First-principles data

HSE06 gives reedmergnerite (NaSi3BO8) a calculated E_gap of 7.2 eV.

HSE06 gives LiAlSe2 (space group P-4m2) a calculated E_gap of 3.3 eV. Experiment gives LiAlSe2 (Pna21) a band gap of 3.6 eV (powder, optical band gap).